Simulation summary

formula	symmetry	case	method	remark	net magnetization [μ_B/atom]	observed
tetragonal MnMoCaP2	I-4m2, no. 119	constrained to the CaCrMnP2 lattice	r²SCAN	doubtful: it relaxed to a cell whose proportions differ from the given one's by over 8%	0.63	-
tetragonal In2Co2O7	I41/amd, no. 141	-	r²SCAN+U	-	0.00	-
monoclinic V2NpPoO8	Cm, no. 8	-	r²SCAN+U	-	0.42	-
cubic Fe3Ge	Pm-3m, no. 221	uniaxially strained by -3% along [111]	GGA-PBEsol	-	1.55	unstrained Fe3Ge (Pm-3m): net moment 1.65 μB/atom (by magnetisation measurements)
orthorhombic ZnNiMnO9P2	Pnma, no. 62	-	r²SCAN+U	-	0.07	-
hexagonal Sn6Ti6Zr	P6/mmm, no. 191	-	r²SCAN	-	0.00	-
orthorhombic Zn2Sb2S5	Pba2, no. 32	-	r²SCAN+rVV10	-	0.00	-
tetragonal AmOCl	P4/nmm, no. 129	uniaxially strained by +1.5% along [110]	PBEsol+SOC	-	1.89	-
tetragonal AuTlS2	P4/mbm, no. 127	-	r²SCAN	-	0.00	-
tetragonal Ga3Mn	P42/mnm, no. 136	-	r²SCAN	-	0.00	-
tetragonal PbPd6Mn3	P4/mmm, no. 123	-	r²SCAN	-	0.02	-
Mn3Pb	Cmcm	-	r²SCAN	-	2.96	-
rhombohedral Pd7Zn6SrF42	R-3, no. 148	-	r²SCAN0	-	0.00	-
orthorhombic GeTaO4	Pmmn, no. 59	-	r²SCAN	-	0.00	-
V2IrNi2Si4	P3m1	-	r²SCAN	-	0.21	-
Rb2TlMoCl6	P21/m	-	r²SCAN+U+rVV10	-	0.00	-